Simulation summary

At the DFT-LDA level, GeS2 (Cmc21, orthorhombic) shows a V/N of 18.5 Å3/atom. Measurements on GeS2 (I-42d) find a volume of 22.88 Å³/atom (diffraction). At the r2SCANh level, BiMnO3 (C2/c) shows a lattice parameter along the a axis of 9.555 Å, a b-axis length of 5.625 Å, a unit-cell parameter c of 9.867 Å and a crystallographic angle β of 111.04 deg. In the lab, it shows a = 9.552, b = 5.627, c = 9.878 Å (single crystal, 300 K, single-crystal X-ray diffraction, on the paper's own axes). At the HSE06@PBE level, Sr2NBr (R-3m) shows a theoretical bandgap energy of 3.06 eV. According to r2SCAN meta-GGA, CuIr2Ca2 (Immm, orthorhombic) has a ħω_p of 4.41 eV, a square root of the mean-square Fermi velocity of 6.66 ×10⁵ m/s, a product of resistivity and mean free path of 18.4 ×10⁻¹⁶ Ω m², a minimum plasma energy ħω_p of 2.05 eV, a largest principal value of ωp of 6.99 eV and a resistivity × MFP along the best axis of 7.84 ×10⁻¹⁶ Ω m². At the r2SCAN meta-GGA level, Sn2IrY2 (C2/m, monoclinic) shows a worst-axis resistivity scaling figure of merit ρ0 × λ of 40.0 ×10⁻¹⁶ Ω m². At the SevenNet-0 (machine-learned potential) level, Al2Au2Se3S (P1, triclinic) shows a heat of formation of -0.56 eV per atom. At the revTPSS level, HfSi3C4 (Amm2, orthorhombic) shows a harmonic mean of the directional hole effective masses of 1.436 m_0. At the r2SCAN+SOC level, CB electrons in Ga4HgAs4Se (R3m, rhombohedral) (remark: The undoped crystal's own electrons and holes change the coefficient by 10 μV/K or more up to 10¹⁸ per cm³ at 900 K, and the second set's often at heavier doping and lower temperature too. Those values hang on the gap, and on giving electrons and holes the same relaxation time. r2SCAN usually makes a gap too narrow. HSE06 gives these bands a gap of 0.90 eV) shows a peak relaxation-time-normalized power factor at 600 K with S at least 100 μV K⁻¹ in absolute value of 2.2 ×10¹⁰ W/(m K² s). At the r2SCAN meta-GGA level, Sc3AsP (Pmmn, orthorhombic) shows an average Sc Bader charge of 1.41 e, an average As Bader charge of -2.03 e and an average P Bader charge of -2.19 e. According to HSE06 hybrid DFT, Ca on Hf's site in amorphous HfAl2O5 (mean over sites) (remark: this method failed its lab check; a learned potential made the glass) has a charge-state transition level (0/−) referenced to the VBM of 1.91 eV, a charge-state transition level (0/−) under the CBM of 3.82 eV, a charge-state transition level (−/2−) referenced to the VBM of 1.31 eV, a charge-state transition level (−/2−) under the CBM of 4.42 eV, a charge-state transition level (0/2−) referenced to the VBM of 1.61 eV and a charge-state transition level (0/2−) under the CBM of 4.12 eV. At the DFT (PBEsol) level, Ba4N2HI (R-3m) (+0.75% uniaxial strain along [0001]) shows an E_strain of 0.245 meV per atom and a uniaxial stress (tension positive) of 0.393 GPa. At the r2SCAN meta-GGA level, Ga2Ni6Mg3 (Im-3m, cubic) shows a nickel 3d occupation number per atom of 8.9, a centre of gravity of the occupied Ni 3d states with respect to the Fermi energy of -1.80 eV, a gallium 4s occupation number per atom of 1.4, a centre of gravity of the occupied Ga 4s states with respect to the Fermi energy of -7.22 eV, a gallium 4p occupation number per atom of 2.9 and a centre of gravity of the occupied Ga 4p states with respect to the Fermi energy of -3.74 eV. At the r2SCAN+rVV10 with HSE06 band edges level, the ZrCl2(0001) (R3m)/ZnCr2O4(111) (Fd-3m) heterojunction shows a band offset VBM(film) − VBM(substrate) of 2.39 eV and a band offset CBM(film) − CBM(substrate) of -0.50 eV. At the HSE06 hybrid DFT level, the hafnium–vacancy complex (Hf_In–V_In) in bixbyite In2O3 (Ia-3, cubic) shows a metastable charge-state transition level (0/−) referenced to the VBM of 1.91 eV, a metastable charge-state transition level (0/−) under the CBM of 0.69 eV, a metastable charge-state transition level (−/2−) referenced to the VBM of 1.48 eV and a metastable charge-state transition level (−/2−) under the CBM of 1.12 eV. At the HSE06+SOC level, electrons in K2MoO2S2 (C2/c) shows a maximum S²σ/τ at room temperature of 12 ×10¹⁰ W/(m K² s), a maximum S²σ/τ at 600 K of 19 ×10¹⁰ W/(m K² s) and a maximum S²σ/τ at 900 K of 22 ×10¹⁰ W/(m K² s). At the r2SCAN+rVV10 level, BeHgTe2 (Pna21, orthorhombic) shows a shear modulus μ of 24 GPa and a modulus of elasticity in tension of 63 GPa. At the r2SCAN meta-GGA level, Ga2BaGeS6 (P1, triclinic) shows an electron Fröhlich coupling constant of 3.61, a polaronic binding energy of a conduction electron of 81 meV and a mean polar LO phonon energy of 21 meV. According to r2SCAN meta-GGA, In2SrO4 (Pnma, orthorhombic) has a frequency-pressure slope of the highest phonon mode of 5.4 cm-1/GPa, a mode Grüneisen parameter γ of the highest optical phonon of 1.31, a γ_min for phonon modes with ω ≥ 50 cm-1 of 0.1 and a K of 146 GPa. At the r2SCAN+rVV10 level, glassy In0.75Sn0.25Ox (remark: a learned potential made the glass) shows a gravimetric density of 6.809 g/cm³, a modulus of elasticity in tension of 108.158 GPa, a mean cation coordination number of 5.692, a mean bond distance of 2.134 Å and a ΔEf of -1.767 eV per atom. At the r2SCAN with HSE06 band edges level, YSi deposited on BP(110) (remark: this method failed a lab check: a barrier's change between two contacts on one III–V crystal; this method failed a lab check: a barrier's change between two nitrides or other such compounds on Si or Ge) shows a φBn of 1.48 eV and a φBp of 0.469 eV. At the r2SCAN with HSE06 band edges level, an aluminum-on-titanium substitution (Al_Ti) in double perovskite TiMgLa2O6 shows an E_ZPL (electron capture, initial charge 0) of 4.10 eV, a reorganization energy for electron capture by the q = 0 defect of 1.12 eV, an average phonon energy ⟨ħω⟩ for electron trapping at a defect of charge 0 of 57 meV, a lower bound on the Huang–Rhys factor S for electron capture in charge state 0 of 19.6, a configuration-coordinate crossing-point barrier for electron capture by the 0 charge state of 2.00 eV and a luminescence band maximum for radiative capture of an electron by the defect with charge 0 of 2.99 eV. According to r2SCAN+rVV10, NiRuNb2 (P4/mmm, tetragonal) has a V/N of 14.8 Å3/atom. At the r2SCAN meta-GGA level, VAgCs2Te4 (Fddd, orthorhombic) shows an ion-clamped dielectric constant (r²SCAN) of 6.08. According to r2SCAN with HSE06 band edges, a fluorine-on-oxygen substitution (F_O) in karrooite (Ti2MgO5) (Cmcm, orthorhombic) (4c lattice site at (0, 0.78, 0.25) in reduced coordinates) (remark: further charges may be stable) has a no. of unpaired e⁻ (charge +1) of 0.00 and a no. of unpaired e⁻ (charge 0) of 1.